G0W0 with the Bethe-Salpeter equation (from r²SCAN) run on β-lithium phosphate (remark: estimated for the indirect exciton, with the direct one at 8.72 eV) finished: calculated optical bandgap at the G0W0/BSE level = 8.59 eV [expt.: Li3PO4 (Pnma): optical gap = 8.16 eV (single crystal, 293 K, optical absorption edge at K = 100 cm-1)]